DFT results

r2SCAN gives YCuAu₄Zn₂ (space group R3̄m, rhombohedral) a states at Fermi level with spin-orbit coupling of 0.37 per eV per atom.

r²SCAN+rVV10 gives ScWAs3 (space group P21/m) a density of 8.10 g/cm³, an energy above competing phases of 103 meV/atom, a cohesive energy of 4.96 eV/atom and a states at Fermi level of 0.32 per eV per atom.

PBEsol gives the (11-20) surface of Li3AcBi2 (space group P-3m1) (7.1 Å film) a calculated smallest direct gap of 0.317 eV.

HSE06 predicts that ScCu2Zn (space group P4/mmm) has a formation energy of -0.2 eV per atom.

r2SCAN predicts that V₄ZnC₂S (space group P6̄m2, hexagonal) has a density of states within about 0.4 eV of the Fermi level of 0.594 states/eV per atom.

TPSSh predicts that ordered Mg₀.₅Cd₀.₅O (space group I4̄2d, tetragonal) has a calculated band gap of 2.1 eV.

r2SCAN gives PdAu₇ (space group Fm3̄m, cubic) a states at Fermi level with spin-orbit coupling of 0.30 per eV per atom.

r2SCAN gives glassy Mo₇₀Ge₃₀ (remark: a learned potential made the glass; some cells are partly ordered; not converged) a thermopower at 300 K of -4.5 μV/K.

r²SCAN with HSE06 band edges predicts that a nickel interstitial in Ni₂Sc₂O₇ (space group Fd3̄m, cubic) (in equilibrium with the phases into which the crystal would decompose) (remark: further charges may be stable) has a formation energy with Fermi level in mid gap of 2.49 eV.

r²SCAN+rVV10 gives layered perovskite distrontium titanate (+3% shear strain between [100] and [001]) a calculated band gap of 2.4 eV. When unstrained Sr2TiO4 (Ruddlesden-Popper n=1 layered perovskite, tetragonal, I4/mmm) is measured, the band gap is 3.33 eV (powder, UV-Vis diffuse reflectance).

r²SCAN+rVV10 gives Ba₃O₂Cl₂ (space group C2/m, monoclinic) an electron density of states mass of 0.48 m_e, an effective density of conduction states at 300 K of 8.3e+18 per cm³, a distance to the next conduction band of 0.22 eV, a hole mass of 4.6 m_e, a hole density of states mass of 12 m_e and an effective density of valence states at 300 K of 1e+21 per cm³.

r²SCAN+rVV10 gives SrP (space group P6̄2m, hexagonal) an energy above hull of 0.0 meV/atom, a cohesive energy of 4.00 eV/atom and a density of 3.50 g/cm³.